compound & space group & case & theory & remark & volume [A^3/atom] & experimental value \\
\hline
BiRh3O6 & Cmmm & - & r²SCAN & - & 11.8 & - \\
CdSnAsSb & No. 160 & +4.5% uniaxial deformation along [0001] & rSCAN & - & 32.7 & - \\
yttrium niobium nitride Y4NbN5 & No. 79 & - & r²SCAN & - & 13.7 & - \\
Mn3Se2S4 & No. 14 & - & r²SCAN & - & 19.7 & - \\
Mg4Cd2TeSe5 & No. 1 & - & LDA & - & 27.1 & - \\
copper tin fluoride CuSnF6 & No. 15 & - & r2SCAN+U & - & 12.8 & CuSnF6 (R-3): volume = 13.12 Å³/atom (diffraction) \\
Ba2CuSi2O7 & No. 113 & 6 GPa & PBEsol & - & 14.2 & Ba2CuSi2O7 (P-421m) at ambient pressure: volume = 15.19 Å³/atom (diffraction) \\
Cs2Ag2SiC3 & No. 25 & - & PBEsol+D3(BJ) & doubtful: it relaxed to a cell whose proportions differ from the given one's by over 8% & 30.1 & - \\
palladium gallium telluride Pd2GaTe & No. 26 & - & r²SCAN & - & 18.8 & - \\
rubidium tetrachlorocuprate (Rb2CuCl4) & No. 64 & - & r2SCAN+rVV10 & - & 27.5 & volume = 28.70 Å³/atom (diffraction) \\
Pu2Ti2O5Se2 & No. 139 & - & r²SCAN & - & 16.1 & - \\
barium titanium tantalum oxide Ba2TiTaO6 & No. 225 & 4.5 GPa & revTPSS & - & 13.0 & - \\
Sc-Mg-Ni compound ScMgNi5 & No. 160 & - & r²SCAN & - & 12.8 & - \\
ordered WVS0.5Se3.5 & No. 156 & - & rev-vdW-DF2 & - & 19.9 & - \\
TeAsBr & No. 186 & - & HSE06+D3 & - & 28.5 & - \\
Li12Mg3Si4 & I-43d & - & r²SCAN & - & 16.0 & volume = 16.06 Å³/atom (diffraction) \\
cesium barium iodide CsBaI3 & No. 63 & - & r²SCAN & - & 53.0 & - \\
cubic titanium disulfide & - & biaxially strained by -1.5% in the (110) plane & HSE06 & - & 19.1 & unstrained TiS2 (C2/m): volume = 39.12 Å³/atom (diffraction) \\
strontium iron ruthenium oxide Sr2FeRuO6 & No. 12 & - & r2SCAN+U & - & 12.1 & - \\
MgLu2SiSe6 & No. 148 & - & PBEsol & - & 23.4 & - \\
Zr-Ni-Ru compound Zr2NiRu & No. 26 & - & MACE-MPA-0 (machine-learned potential) & - & 17.5 & - \\
nickel antimonide Ni3Sb & No. 221 & - & PBEsol & - & 12.5 & Ni3Sb (Pmmn): volume = 13.02 Å³/atom (diffraction) \\
lanthanum cobalt phosphide LaCoP & No. 109 & biaxially strained by +1.6% in the (001) plane & PBEsol & - & 18.5 & - \\
hexagonal osmium monoboride & - & - & r²SCAN & - & 10.3 & - \\
ordered In0.5Al0.5N & No. 115 & - & PET-MAD-S 1.6 (machine-learned potential) & - & 12.8 & - \\
Ba2Gd(BO3)2Cl & No. 11 & - & r²SCAN & - & 16.3 & - \\
Ga4Al2AsSb5 & P3m1 & - & r2SCAN0 & - & 27.5 & - \\
ordered CaIn3Si0.5Ge0.5 & No. 38 & - & r²SCAN & - & 26.4 & - \\
calcium cadmium zinc selenide CaCd2ZnSe4 & No. 160 & 2 GPa & MS0 & - & 27.8 & - \\
ordered In0.6Ga0.4P0.8As0.2 & No. 44 & - & HSE06 & - & 24.0 & - \\
copper chromium indium oxide Cu2CrInO4 & No. 12 & - & PET-OMat-S (machine-learned potential) & not the ground state & 12.8 & - \\
Mn-Co-Rh compound Mn2CoRh & No. 44 & - & r²SCAN & - & 13.2 & - \\